crystal & symmetry & system & method & remark & calculated bandgap [eV] & lab value \\
\hline
AlGaSeTe₃Zn & P1, triclinic & in the ZnInAlSeTe₃ lattice & HSE & - & 2.18 & - \\
Ni₆Pt₅ & P1, triclinic & - & r²SCAN & - & 0.00 & - \\
2H-SnS2 & P-3m1 & +1.5% shear strain between [0001] and [11-20] & HSE06+D3 & - & 2.47 & unstrained SnS2 (hexagonal, P-3m1): band gap 2.3 eV \\
CuS₃ScSn & P2₁/m, monoclinic & - & HSEsol & - & 1.37 & - \\
2H-BaNiO3 & P63/mmc & -2% uniaxial strain along [0001] & HSE & - & 3.32 & - \\
As₂Ge₂Sr & R-3m, rhombohedral & - & r2SCAN+rVV10 & - & 0.00 & - \\
CsGeHgSe₃ & C2/m, monoclinic & - & HSE & - & 2.14 & - \\
AlCo₅O₈ & R-3m, rhombohedral & - & r2SCAN+U & - & 2.39 & - \\
ordered Zr₀.₅Ti₀.₅O₂ & Pc, monoclinic & - & GGA-PBEsol & - & 2.92 & Zr0.5Ti0.5O2 (alloy, Pbcn): band gap 3.65 eV (diffuse reflectance at room temperature) \\
MnNb₂Ni₃ & P6₃/mmc, hexagonal & - & r²SCAN & - & 0.00 & - \\
In2AlN3 & P-3m1 & - & DD-r2SCANH & - & 2.41 & - \\
MoInO4 & I41md & - & HSE12 & doubtful & 2.29 & - \\
Cl₂Cs & I4/mmm, tetragonal & - & GGA-PBEsol & - & 2.55 & - \\
CoRh₈ & I4/mmm, tetragonal & - & TM & - & 0.00 & - \\
Br₂Cl₂Li₂V & Cmmm, orthorhombic & - & HSE & - & 4.32 & - \\
ordered BaTe₀.₂S₀.₈ & C2/m, monoclinic & - & HSE & - & 2.50 & - \\
Bi₃Pt & P2₁/m, monoclinic & - & r2SCAN+rVV10 & - & 0.00 & - \\
La4AuAg2Ga & R-3m & - & MVS & - & 0.00 & - \\
AlB₁₄Li & Imma, orthorhombic & - & HSE & - & 1.91 & band gap 1.82 eV (orthorhombic, single crystal, 300 K, indirect, optical absorption) \\
CRu₂Tc₂ & P6₃/mmc, hexagonal & - & r²SCAN & - & 0.00 & - \\
barium nickel tungstate & Fm-3m, cubic & - & HSE & - & 4.54 & band gap 3.2 eV (powder, UV-visible diffuse reflectance) \\
GeLa₃P & Pmmn, orthorhombic & - & r2SCAN+rVV10 & - & 0.00 & - \\
TiPoO4 & Cmc21 & - & r2SCANh & - & 3.92 & - \\
C34H26F2N10O4Pd & P-1 & - & HSE & - & 2.12 & - \\
BaCuSb & P-6m2, hexagonal & - & r2SCAN+rVV10 & - & 0.00 & - \\
HgBiAs & R3m & - & GGA-PBEsol & - & 0.00 & - \\
NiPPu & P6₃/mmc, hexagonal & - & HSE & - & 0.00 & - \\
C₂H₆Hg₂O₆S₂ & C2/c, monoclinic & under 1.5 GPa pressure & rVV10 & - & 2.72 & - \\
Li2ZnBr2Cl2 & Cmm2 & - & r²SCAN & - & 4.62 & - \\
PtSn3S8 & R-3m & - & GW (G₀W₀@r2SCAN) & - & 2.07 & - \\
B₂Ba₂O₆Zn & R-3m, rhombohedral & - & HSE & - & 5.66 & - \\
AgGaS₃Zn & Cm, monoclinic & - & HSE & - & 1.93 & - \\